{"compound": "H6 Na1 Sr2 Tc1", "space_group": "Fm-3m", "method": "HSE", "calculated least direct gap [eV]": 2.77, "calculated band gap with spin-orbit coupling [eV]": 2.73}
{"compound": "Co1 F6 Li2 Na1", "space_group": "P1", "method": "r²SCAN+U", "calculated least direct gap [eV]": 2.70}
{"compound": "alpha-cristobalite SiO2", "space_group": "P4_12_12", "expt.": "SiO2 (P42/mnm): optical gap 8.75 eV (single crystal, 290 K, optical absorption threshold)", "method": "r²SCAN", "calculated least direct gap [eV]": 6.34}
{"compound": "Ag2 Br6 Cd1 Cu1", "space_group": "P1", "method": "HSE", "calculated least direct gap [eV]": 1.30}